Calculated properties

Experiment gives Y2O3 (Ia-3) a highest zone-centre phonon of 592 cm⁻¹ (powder, Raman). When Gd2S3-type yttrium sesquioxide in Pnma, no. 62 is calculated with r2SCAN (remark: without LO-TO splitting), the top optical phonon is 598 cm-1. When monoclinic trizinc diarsenate in P2₁/c, no. 14 is calculated with r2SCAN (remark: without LO-TO splitting), the top optical phonon is 902 cm-1. When Mg2SbN in P63/mmc is calculated with r2SCAN (remark: without LO-TO splitting), the top optical phonon is 506 cm-1. When cubic Mg₄P₆N₁₂Te in I4̄3m, no. 217 is calculated with r2SCAN (remark: without LO-TO splitting), the top optical phonon is 1178 cm-1. We ran HSE06 on monoclinic RhIr₅Si₄ in C2/m, no. 12 (+3.6% isotropic strain within the (001) plane) (remark: without LO-TO splitting) and found that its top optical phonon is 452 cm-1. We ran HISS on tetragonal GaPd₂Mg in P4/mmm, no. 123 (remark: doubtful: it relaxed to a cell whose proportions differ from the given one's by over 8%; without LO-TO splitting) and found that its top optical phonon is 279 cm-1. We ran EAM (force field) on L21 AlCu₂Ti (-1% isotropic strain within the (110) plane) (remark: without LO-TO splitting) and found that its top optical phonon is 257 cm-1. When orthorhombic Al₄IrTi in Cmmm, no. 65 is calculated with SevenNet-l3i5 (machine-learned potential) (remark: without LO-TO splitting), the top optical phonon is 397 cm-1. When monoclinic barium stannate trihydrate in P2₁/c, no. 14 is calculated with r2SCAN (remark: without LO-TO splitting), the top optical phonon is 3784 cm-1. When rhombohedral Sc₂SbTe in R3̄m, no. 166 is calculated with MACE-MPA-0 (machine-learned potential) (remark: without LO-TO splitting), the top optical phonon is 184 cm-1. We ran r2SCAN+rVV10 on monoclinic HfMn₂Te₄ in C2/m, no. 12 (remark: without LO-TO splitting) and found that its top optical phonon is 190 cm-1. We ran GFN1-xTB (tight binding) on rhombohedral Ga₄NP₂As in R3m, no. 160 (remark: without LO-TO splitting) and found that its top optical phonon is 446 cm-1. When alpha-Cs2CdI4 in P21/m is calculated with r2SCAN+rVV10 (remark: without LO-TO splitting), the top optical phonon is 160 cm-1. When C5H10N2Se2 in C2/c is calculated with rVV10 (remark: without LO-TO splitting), the top optical phonon is 3056 cm-1. When tetragonal SrK₂SiO₄ in I4̄2m, no. 121 is calculated with SevenNet-l3i5 (machine-learned potential) (remark: without LO-TO splitting), the top optical phonon is 838 cm-1. We ran PBEsol on trigonal LiKGeF₆ in P312, no. 149 (remark: without LO-TO splitting) and found that its top optical phonon is 586 cm-1. When rhombohedral Ge₃Bi₂Se₂Te₄ in R3m, no. 160 is calculated with r2SCAN+rVV10 (remark: without LO-TO splitting), the top optical phonon is 190 cm-1. We ran HSE12 on Sn2Si2CGe3 in Amm2 (remark: without LO-TO splitting) and found that its top optical phonon is 556 cm-1. When MgSbAsO6 in P-31c is calculated with r2SCAN (remark: without LO-TO splitting), the top optical phonon is 739 cm-1. In experiments on unstrained In2S3 (tetragonal defect spinel, I41/amd), the highest zone-centre phonon is 367 cm⁻¹ (Raman scattering). When monoclinic diindium trisulfide in C2/m, no. 12 (+1% isotropic strain within the (001) plane) is calculated with r2SCAN (remark: without LO-TO splitting), the top optical phonon is 308 cm-1. When tetragonal Pd₂C in I4/mcm, no. 140 is calculated with r2SCAN (remark: doubtful; without LO-TO splitting), the top optical phonon is 248 cm-1. When Cd4HgSSe4 in R3m (+0.8% biaxial strain in the (0001) plane) is calculated with HSE06 (remark: without LO-TO splitting), the top optical phonon is 272 cm-1. We ran r2SCAN+rVV10 on Ba3SeS2 in P-3m1 (remark: without LO-TO splitting) and found that its top optical phonon is 234 cm-1. When BaAg2(CO3)2 in P-3 is calculated with r2SCAN+rVV10 (remark: has imaginary modes; without LO-TO splitting), the top optical phonon is 1398 cm-1. We ran GFN1-xTB (tight binding) on cubic Sn₃Ge₅ in P4̄3m, no. 215 (remark: without LO-TO splitting) and found that its top optical phonon is 230 cm-1. When MgLa2Y in P4mm (-1.6% biaxial strain in the (001) plane) is calculated with r2SCAN (remark: without LO-TO splitting), the top optical phonon is 203 cm-1. We ran MACE-MPA-0 (machine-learned potential) on orthorhombic PtCuPd₄Fe₂ in Cmmm, no. 65 (under an applied pressure of 8 GPa) (remark: without LO-TO splitting) and found that its top optical phonon is 256 cm-1. In the lab, NiWO4 (P2/c) shows a highest zone-centre phonon of 891 cm⁻¹ (wolframite, monoclinic, powder, Raman). We ran r2SCAN0 on monoclinic nickel tungsten oxide in P2/c, no. 13 (remark: without LO-TO splitting) and found that its top optical phonon is 943 cm-1. We ran r2SCAN on monoclinic Al₃GaN₄ in Pm, no. 6 (remark: without LO-TO splitting) and found that its top optical phonon is 749 cm-1. We ran r2SCAN on rhombohedral SnCu₅ in R32, no. 155 (remark: without LO-TO splitting) and found that its top optical phonon is 234 cm-1. When trigonal Zn₅PbS₅Se in P3m1, no. 156 is calculated with PBEsol (remark: without LO-TO splitting), the top optical phonon is 340 cm-1. We ran PET-OMAD-S (machine-learned potential) on monoclinic AlIn₄N₃P₂ in Cm, no. 8 (remark: without LO-TO splitting) and found that its top optical phonon is 648 cm-1.